D03 Fe3Al: calculated and measured properties

Density. Calculations give 7.119 g/cm³ with PBEsol, 6.67 g/cm³ with r²SCAN, 6.47 g/cm³ with derived from the RPA on the volume (on r2SCAN's orbitals), 7.01 g/cm³ with OFR2 and 6.83 g/cm³ with PBE. Measurements give 6.72 g/cm³ (DO3, listed for Cr-containing Fe3Al (about 5% Cr, minor Mo, Nb, Zr, B)), 6.7 g/cm³ and 6.648 g/cm³ (X-ray).

C44. Calculations give 163 GPa with revPBE+D3, 124.8 GPa with PET-OMat-S (machine-learned potential), 148 GPa with vdW-DF3-opt2, 161 GPa with AM05, 137 GPa with optB88-vdW, 141 GPa with PBE, 156 GPa with PBE+D3, 154 GPa with vdW-DF-cx, 132 GPa with revPBE, 146 GPa with rev-vdW-DF2, 178 GPa with MS2, 166.9 GPa with LDA, 158 GPa with PBEsol and 148 GPa with optB86b-vdW. In the lab it is 131.7 GPa.

Net moment. Calculations give 1.464 μB/atom with PW91, 1.843 μB/atom with r2SCAN+D4, 1.425 μB/atom with LDA, 1.46 μB/atom with PBE+D3, 1.451 μB/atom with vdW-DF-cx, 2.122 μB/atom with HSE06, 1.49 μB/atom with vdW-DF2, 2.228 μB/atom with PBE0, 1.494 μB/atom with PBE, 1.835 μB/atom with r2SCAN+D3, 1.472 μB/atom with optB86b-vdW, 1.447 μB/atom with PBEsol, 1.468 μB/atom with optB88-vdW and 1.857 μB/atom with r²SCAN. In the lab it is 1.3 μB (saturation moment per atom).

Formation energy. Calculations give -0.109 eV/atom with HSEsol, -0.124 eV/atom with PBE0, -0.111 eV/atom with HSE06, -0.185 eV/atom with PET-OMat-S (machine-learned potential), -0.067 eV/atom with LAK, -0.181 eV/atom with vdW-DF-cx, -0.175 eV/atom with TM, -0.124 eV/atom with B3LYP, -0.15 eV/atom with r2SCAN+D3, -0.142 eV/atom with r²SCAN, -0.192 eV/atom with PBEsol, -0.19 eV/atom with PBE, -0.096 eV/atom with LDA and -0.188 eV/atom with BLYP. In the lab it is -78 kJ/mol, or -0.202 eV/atom (formation enthalpy, assessed experimental data).

C11. Calculations give 161 GPa with revPBE, 236 GPa with vdW-DF-cx, 230 GPa with vdW-DF3-opt2, 226 GPa with rev-vdW-DF2, 248 GPa with AM05, 242 GPa with PBEsol, 258 GPa with MS2, 215 GPa with optB88-vdW, 235 GPa with revPBE+D3, 215 GPa with rVV10, 227 GPa with optB86b-vdW, 232 GPa with PBE+D3, 244.3 GPa with LDA and 194.7 GPa with PBE. Experiment gives 179 GPa (sound velocities).

Bulk modulus. Calculations give 195 GPa with AM05, 191 GPa with revPBE+D3, 185 GPa with rev-vdW-DF2, 186 GPa with optB86b-vdW, 204.3 GPa with LDA, 189 GPa with PBE+D3, 179 GPa with MS2, 193 GPa with PBEsol, 150 GPa with r²SCAN, 171.4 GPa with PBE, 187 GPa with vdW-DF3-opt2, 178 GPa with rVV10, 191 GPa with vdW-DF-cx and 130 GPa with PET-OMat-S (machine-learned potential). In the lab it is 136 GPa (298 K, isothermal), 147 GPa (sound velocities) and 144 GPa (single crystal, single-crystal elastic constants).